Simulation summary

hexagonal Ga5O7(OH) (P63mc)
functional: r2SCAN
remark: without LO-TO splitting
highest-frequency Γ mode without LO–TO splitting: 3564 cm-1

V2MoFe (Fm-3m)
functional: HSE06
remark: without LO-TO splitting
highest-frequency Γ mode without LO–TO splitting: 289 cm-1

monoclinic Ba2CaO3 (C2/c), +1.2% shear strain between [001] and [010]
functional: r2SCAN
remark: without LO-TO splitting
highest-frequency Γ mode without LO–TO splitting: 565 cm-1

MoPt4 (I4/m), -0.5% biaxial strain in the (001) plane
functional: PBEsol
remark: without LO-TO splitting
highest-frequency Γ mode without LO–TO splitting: 181 cm-1

rhombohedral AuSn2 (R-3m), +1.5% shear strain between [11-20] and [0001]
functional: r2SCAN
remark: without LO-TO splitting
highest-frequency Γ mode without LO–TO splitting: 106 cm-1

In5PAs4 (I-4m2), -1.2% biaxial strain in the (001) plane
functional: GFN1-xTB (tight binding)
remark: without LO-TO splitting
highest-frequency Γ mode without LO–TO splitting: 342 cm-1

gamma-titanium monoaluminide, +0.75% uniaxial strain along [110]
functional: LDA
remark: without LO-TO splitting
highest-frequency Γ mode without LO–TO splitting: 320 cm-1

rock-salt silver(I) bromide
functional: HSE06
remark: without LO-TO splitting
highest-frequency Γ mode without LO–TO splitting: 67 cm-1
experiment: highest zone-centre phonon 85 cm⁻¹ (25 K, far-infrared reflection)